DFT results

Crystal, Space group, Case, measured, Theory, Remark, Result
zinc-blende AlAs, F-43m, "+2% biaxial strain in the (111) plane, other dimensions held", -, GGA-PBEsol, -, hole conductivity effective mass (directional harmonic mean) 0.213 m₀; elastic strain energy 9.619 meV per atom; mean biaxial stress (tension positive) 3.276 GPa
Ti2CO6, C222, -, -, GGA-PBE, doubtful, hole conductivity effective mass (directional harmonic mean) 2.091 m₀
ordered CuIn0.5Ga0.5O2, P2/m, -, -, LDA, doubtful, hole conductivity effective mass (directional harmonic mean) 1.056 m₀
zinc-blende BeTe, -, -, "BeTe (F-43m): C11 89 GPa (film, Raman frequencies of folded acoustic phonons)", GGA-PBEsol, -, hole conductivity effective mass (directional harmonic mean) 0.277 m₀; arithmetic mean of the Voigt and Reuss shear moduli 41.32 GPa; modulus of elasticity (Hill average) 101.2 GPa; C11 101.6 GPa; C12 40.84 GPa